{"compound": "Ba2TiSnS6", "space_group": "No. 225", "method": "DFT (r2SCAN)", "V/N [Å3/atom]": 23.9}
{"compound": "Y3Ag4Sb(SO4)8", "space_group": "No. 8", "system": "spin-paired calculation", "method": "r²SCANh", "V/N [Å3/atom]": 14.6}
{"compound": "Na3Y2BiSe6", "space_group": "C2/m", "method": "r²SCAN+rVV10", "V/N [Å3/atom]": 25.6}
{"compound": "MgAu5Sn", "space_group": "No. 123", "method": "hybrid DFT (HSE06)", "V/N [Å3/atom]": 19.5}
{"compound": "KTmO2", "space_group": "P63/mmc", "method": "hybrid DFT (HSE06)", "V/N [Å3/atom]": 15.4}
{"compound": "In4BiSb2Se", "space_group": "No. 121", "system": "+2% (100) biaxial strain", "method": "PET-OMAD-S (machine-learned potential)", "V/N [Å3/atom]": 35.2}
{"compound": "C14H14ClN3O", "space_group": "No. 2", "method": "r²SCAN+rVV10", "V/N [Å3/atom]": 9.5}
{"compound": "ordered NaGaTe0.5Se1.5", "space_group": "No. 5", "method": "r²SCAN+rVV10", "V/N [Å3/atom]": 27.4}
{"compound": "SrCu4Ga4", "space_group": "No. 87", "method": "DFT (r2SCAN)", "V/N [Å3/atom]": 17.6}
{"compound": "Sb4Se3", "space_group": "R-3m", "system": "at 1 GPa", "method": "rVV10", "V/N [Å3/atom]": 28.9}
{"compound": "NaCuVF7", "space_group": "No. 15", "method": "hybrid DFT (HSE06)", "V/N [Å3/atom]": 14.6}
{"compound": "anti-CdI2-type Ti2O", "system": "+1% strain applied along the [1-100] axis", "method": "DFT (LDA)", "V/N [Å3/atom]": 11.6}
{"compound": "LaRu2Ge2B", "space_group": "No. 123", "method": "DFT (r2SCAN)", "V/N [Å3/atom]": 16.4}
{"compound": "BiPtO3", "space_group": "P21/m", "method": "DFT (r2SCAN)", "V/N [Å3/atom]": 13.2}
{"compound": "La2Pt4AgGe3", "space_group": "P-4m2", "method": "DFT (r2SCAN)", "V/N [Å3/atom]": 19.9}
{"compound": "Rh3Sn", "space_group": "No. 194", "method": "DFT (r2SCAN)", "V/N [Å3/atom]": 15.1}
{"compound": "Rb2IrBr5Cl", "space_group": "No. 107", "method": "r²SCAN+rVV10", "V/N [Å3/atom]": 29.6}
{"compound": "Hf2Ta2C2AsP", "space_group": "No. 6", "method": "DFT (r2SCAN)", "V/N [Å3/atom]": 14.5}
{"compound": "La2Pd3AuSn4", "space_group": "No. 115", "method": "DFT (r2SCAN)", "V/N [Å3/atom]": 23.1}
{"compound": "CO2", "space_group": "Pa-3", "method": "HSE06+D3", "remark": "doubtful: two programs disagree under rVV10", "V/N [Å3/atom]": 15.1, "measured": "volume = 14.82 Å³/atom (150 K, diffraction)"}
{"compound": "Fe2BiNbO6", "space_group": "R3", "method": "r²SCAN+rVV10", "V/N [Å3/atom]": 11.8}
{"compound": "CaCdCu4O6", "space_group": "Pmm2", "method": "HSE12s", "V/N [Å3/atom]": 12.0}
{"compound": "Lu4Al2O9", "space_group": "P21/c", "method": "r²SCAN0", "V/N [Å3/atom]": 12.8}
{"compound": "YPd2Zn5", "space_group": "No. 71", "method": "DFT (r2SCAN)", "V/N [Å3/atom]": 16.9}
{"compound": "PdCu14Ge", "space_group": "No. 38", "method": "DFT (r2SCAN)", "V/N [Å3/atom]": 11.9}
{"compound": "BiSb3Se6", "space_group": "No. 160", "method": "HSE06+D3", "V/N [Å3/atom]": 26.0}
{"compound": "K2H2Se", "space_group": "No. 15", "method": "MACE-MPA-0 (machine-learned potential)", "V/N [Å3/atom]": 24.8}
{"compound": "ordered Hg0.25Zn0.75Te", "space_group": "No. 38", "method": "LDA+SOC", "V/N [Å3/atom]": 28.4}
{"compound": "YAgSe2", "space_group": "No. 164", "method": "PET-OMAD-S+D3(BJ) (machine-learned potential)", "V/N [Å3/atom]": 22.0}
{"compound": "K2PbIn2O6", "space_group": "C2/m", "method": "DFT (r2SCAN)", "V/N [Å3/atom]": 16.1}
{"compound": "MnRh4AuGa2", "space_group": "No. 123", "method": "DFT (r2SCAN)", "V/N [Å3/atom]": 14.2}
{"compound": "Sc5Ni9Si7", "space_group": "P-6", "method": "DFT (r2SCAN)", "V/N [Å3/atom]": 13.6}